We ran PBEsol on HSE06 bands + spin-orbit coupling on cubic ZnTe [F4̄3m, no. 216] ([111] axis strained uniaxially by +2%) and found that its 300 K electron mobility averaged over x, y and z is 1383 cm²/(V s), its μe along the stress axis at 300 K is 1438 cm²/(V s), its electron mobility μe at 300 K averaged over directions normal to the stress axis is 1355 cm²/(V s), its hole mobility at 300 K averaged over x, y and z is 234.1 cm²/(V s), its μp (∥ stress, 300 K) is 102.0 cm²/(V s) and its μp (⊥ stress, avg., 300 K) is 300.1 cm²/(V s). In experiments on unstrained ZnTe (F-43m), the hole mobility is 100 cm²/(V s) (298 K). In experiments on unstrained ZnTe (zincblende, F-43m), the electron mobility is 340 cm²/(V s) (300 K, intrinsic).
When zinc-blende InP [F-43m] (-2% uniaxial strain along [111]) is calculated with PBEsol on HSE06 bands + spin-orbit coupling, the 300 K electron mobility averaged over x, y and z is 3619 cm²/(V s), the μe along the stress axis at 300 K is 3463 cm²/(V s), the electron mobility μe at 300 K averaged over directions normal to the stress axis is 3698 cm²/(V s), the hole mobility at 300 K averaged over x, y and z is 330.5 cm²/(V s), the μp (∥ stress, 300 K) is 726.5 cm²/(V s) and the μp (⊥ stress, avg., 300 K) is 132.5 cm²/(V s). Measurements on unstrained InP (F-43m) find a hole mobility of 200 cm²/(V s) (300 K, handbook's upper value for pure samples). Measurements on unstrained InP (sphalerite, F-43m) find an electron mobility of 4600 cm²/(V s) (298 K).
When zincblende ZnSe [F4̄3m, no. 216] (ε_biax = -1% in the (001) plane) is calculated with PBEsol on HSE06 bands + spin-orbit coupling, the 300 K electron mobility averaged over x, y and z is 808.6 cm²/(V s), the average in-plane electron mobility at 300 K (strain plane) is 809.4 cm²/(V s), the out-of-plane component of the electron mobility μn under in-plane strain (300 K) is 807.0 cm²/(V s), the hole mobility at 300 K averaged over x, y and z is 87.56 cm²/(V s), the average μh in the strain plane at 300 K is 94.36 cm²/(V s) and the p-type carrier mobility at 300 K, perpendicular to the plane of applied strain is 73.95 cm²/(V s). Measurements on ZnSe (F-43m) find a hole mobility of 28 cm²/(V s) (300 K, undoped). Measurements on unstrained ZnSe (F-43m) find an electron mobility of 0.054 m²/(V s), or 540 cm²/(V s) (300 K, Hall mobility, highest value).
When rhombohedral ZnGeN₂ [R3̄m, no. 166] is calculated with PBEsol on HSE06 bands + spin-orbit coupling (remark: doubtful), the 300 K electron mobility averaged over x, y and z is 217.8 cm²/(V s), the basal-plane electron mobility at 300 K is 232.8 cm²/(V s), the c-axis electron mobility at 300 K is 187.8 cm²/(V s), the average in-plane electron mobility at 300 K (strain plane) is 232.8 cm²/(V s), the out-of-plane component of the electron mobility μn under in-plane strain (300 K) is 187.8 cm²/(V s) and the hole mobility at 300 K averaged over x, y and z is 65.28 cm²/(V s). Measurements on ZnGeN2 (alloy, P63mc) find an electron mobility of 17 cm²/(V s) (film, 295 K, Hall mobility, Hall effect). Measurements on ZnGeN2 (phase not stated) find an electron mobility of 17 cm²/(V s) (highest obtained, unintentionally n-type, defective film on sapphire) and an electron mobility of 17 cm²/(V s) (298 K, Hall mobility, highest among MOCVD films on sapphire, unintentional n-type 2e18-2e19 cm-3).
When zincblende CdSe [F4̄3m, no. 216] ([001] axis strained uniaxially by -2.4%) is calculated with PBEsol on HSE06 bands + spin-orbit coupling, the 300 K electron mobility averaged over x, y and z is 758.6 cm²/(V s), the μe along the stress axis at 300 K is 760.0 cm²/(V s), the electron mobility μe at 300 K averaged over directions normal to the stress axis is 758.0 cm²/(V s), the hole mobility at 300 K averaged over x, y and z is 61.27 cm²/(V s), the μp (∥ stress, 300 K) is 79.42 cm²/(V s) and the μp (⊥ stress, avg., 300 K) is 52.19 cm²/(V s). As measured, unstrained CdSe (zincblende, F-43m) has a hole mobility of 10 cm²/(V s) (intrinsic). As measured, unstrained CdSe (β, F-43m) has an electron mobility of 500 cm²/(V s) (single crystal, 300 K, largest measured, nearly pure).
When c-BP ([111] axis strained uniaxially by +0.75%) is calculated with PBEsol on HSE06 bands + spin-orbit coupling, the 300 K electron mobility averaged over x, y and z is 1322 cm²/(V s), the μe along the stress axis at 300 K is 1417 cm²/(V s), the electron mobility μe at 300 K averaged over directions normal to the stress axis is 1274 cm²/(V s), the hole mobility at 300 K averaged over x, y and z is 1348 cm²/(V s), the μp (∥ stress, 300 K) is 669.5 cm²/(V s) and the μp (⊥ stress, avg., 300 K) is 1687 cm²/(V s). In experiments on unstrained BP (zincblende, F-43m), the electron mobility is 120 cm²/(V s) (300 K, drift mobility) and the hole mobility is 500 cm²/(V s) (300 K, heavy holes).
When bromellite (BeO) is calculated with PBEsol on HSE06 bands + spin-orbit coupling, the 300 K electron mobility averaged over x, y and z is 460.8 cm²/(V s), the basal-plane electron mobility at 300 K is 463.2 cm²/(V s) and the c-axis electron mobility at 300 K is 455.9 cm²/(V s).
We ran PBEsol on HSE06 bands + spin-orbit coupling on wurtzite InN [P63mc] and found that its 300 K electron mobility averaged over x, y and z is 4975 cm²/(V s), its basal-plane electron mobility at 300 K is 5226 cm²/(V s), its c-axis electron mobility at 300 K is 4475 cm²/(V s), its average in-plane electron mobility at 300 K (strain plane) is 5226 cm²/(V s), its out-of-plane component of the electron mobility μn under in-plane strain (300 K) is 4475 cm²/(V s) and its hole mobility at 300 K averaged over x, y and z is 52.08 cm²/(V s). When it is measured, the electron mobility is 3200 cm²/(V s) (wurtzite, 298 K, low doping), the electron mobility is 3200 cm²/(V s) (wurtzite) and the hole mobility is 30 cm²/(V s) (wurtzite, 300 K).